Compound; Space group; Theory; Result; experiment
RaSbO2Br; No. 63; r²SCAN shifted to the HSE06 gap; "refractive index at long wavelengths 1.96; electronic permittivity 3.86; refractive index at 589 nm 2.01; birefringence at long wavelengths 0.110; birefringence at 589 nm 0.118; Abbe number 27"; -
C6H16Cl4CoN2; No. 15; r²SCAN+rVV10 shifted to the HSE06 gap; "refractive index at long wavelengths 1.59; electronic permittivity 2.53; refractive index at 589 nm 1.61; birefringence at long wavelengths 0.017; birefringence at 589 nm 0.018; Abbe number 65"; -
LiScGeSe3; No. 11; r²SCAN+rVV10 shifted to the HSE06 gap; "refractive index at long wavelengths 2.92; electronic permittivity 8.55; refractive index at 589 nm 3.39; birefringence at long wavelengths 0.386; birefringence at 589 nm 0.715; onset of direct absorption at 1 per μm 1.77 eV"; -
Cs3AcNb2O8; No. 164; r²SCAN shifted to the HSE06 gap; "refractive index at long wavelengths 1.79; electronic permittivity 3.19; refractive index at 589 nm 1.82; birefringence at long wavelengths 0.041; birefringence at 589 nm 0.044; Abbe number 41"; -
Fe10OF19; No. 38; r²SCAN+U shifted to the HSE06 gap; "refractive index at long wavelengths 1.61; electronic permittivity 2.61; refractive index at 589 nm 1.66; birefringence at long wavelengths 0.065; birefringence at 589 nm 0.100; onset of direct absorption at 1 per μm 2.65 eV"; -
K2Zn2Mo3O12; No. 14; r²SCAN shifted to the HSE06 gap; "refractive index at long wavelengths 1.87; electronic permittivity 3.49; refractive index at 589 nm 1.91; birefringence at long wavelengths 0.023; birefringence at 589 nm 0.026; Abbe number 30"; -
Ca2ZnZrS5; No. 36; r²SCAN shifted to the HSE06 gap; "refractive index at long wavelengths 2.52; electronic permittivity 6.33; refractive index at 589 nm 2.79; birefringence at long wavelengths 0.098; birefringence at 589 nm 0.148; onset of direct absorption at 1 per μm 2.16 eV"; -
C8H7IO2Ru; No. 2; r²SCAN+rVV10 shifted to the HSE06 gap; "refractive index at long wavelengths 1.90; electronic permittivity 3.63; refractive index at 589 nm 1.96; birefringence at long wavelengths 0.142; birefringence at 589 nm 0.174; Abbe number 22"; -
La3AsS5Br2; No. 9; r²SCAN+rVV10 shifted to the HSE06 gap; "refractive index at long wavelengths 2.44; electronic permittivity 5.94; refractive index at 589 nm 2.57; birefringence at long wavelengths 0.046; birefringence at 589 nm 0.059; Abbe number 14"; -
Ba3GaN3; No. 176; r²SCAN shifted to the HSE06 gap; "refractive index at long wavelengths 2.55; electronic permittivity 6.51; refractive index at 589 nm 2.97; birefringence at long wavelengths 0.497; birefringence at 589 nm 0.846; onset of direct absorption at 1 per μm 1.61 eV"; -
C20H30Cl2MnN8O4; No. 2; r²SCAN+rVV10 shifted to the HSE06 gap; "refractive index at long wavelengths 1.69; electronic permittivity 2.86; refractive index at 589 nm 1.74; birefringence at long wavelengths 0.309; birefringence at 589 nm 0.373; onset of direct absorption at 1 per μm 2.45 eV"; -
4H-SiC; P63mc; r²SCAN shifted to the HSE06 gap; "refractive index at long wavelengths 2.50; electronic permittivity 6.25; refractive index at 589 nm 2.57; birefringence at long wavelengths 0.043; birefringence at 589 nm 0.051; Abbe number 31"; "refractive index = 2.7 (4H), electronic permittivity = 6.56 (4-layer polytype, in the basal plane, long-wavelength limit of Cauchy fit to measured indices); SiC (4-layer polytype, P63mc): size of the birefringence = 0.0543 (doped, at 584 nm, interference fringes in a prism)"